Calculated properties

| Formula | Space group | Method | Volume at 300 K [Å³/atom] | Density at 300 K [g/cm³] | Static bulk modulus [GPa] | Bulk modulus at 0 K [GPa] | Bulk modulus at 300 K [GPa] | Heat capacity at constant pressure at 300 K [J/(mol K)] | experiment |
|---|---|---|---|---|---|---|---|---|---|
| monoclinic ZnWO4 (zinc tungstate) | P2/c, no. 13 | r2SCAN meta-GGA | 11.08 | 7.82 | 158 | 153 | 148 | 113.4 | volume = 11.07 Å³/atom (293 K, diffraction), density = 7.8 g/cm³ (experimental density), bulk modulus = 145 GPa (wolframite), heat capacity = 30 cal/(mol K) (298 K) |
| orthorhombic CaAg2 | Imma, no. 74 | r2SCAN meta-GGA | 23.43 | 6.04 | 54 | 53 | 50 | 75.6 | volume = 23.05 Å³/atom (diffraction) |
| tetragonal yttrium oxyfluoride (YOF) | - | r2SCAN meta-GGA | 13.55 | 5.06 | 136 | 132 | 128 | 63.6 | YOF (R-3m): volume = 13.10 Å³/atom (diffraction); YOF (phase not stated): density = 5.18 g/cm³ |
| CuAl3P2Se2 | P-4m2 | r2SCAN meta-GGA | 21.22 | 3.56 | 81 | 80 | 79 | 174.4 | - |
| LuVO3 | Pnma | r2SCAN+U | 11.06 | 8.22 | 202 | 197 | 194 | 97.0 | heat capacity = 99.6 J/(mol K) (298 K) |
| orthorhombic ordered Sc0.5Al0.5N | Pmc21, no. 26 | r2SCAN meta-GGA | 12.25 | 3.39 | 143 | 141 | 141 | 34.2 | - |
| cubic ordered Ge0.125Si0.875 | P-43m, no. 215 | r2SCAN meta-GGA | 20.56 | 2.72 | 94 | 92 | 92 | 20.2 | - |
| trigonal ordered Ga0.5Al0.5N | P3m1, no. 156 | r2SCAN meta-GGA | 10.99 | 4.71 | 204 | 199 | 199 | 32.8 | - |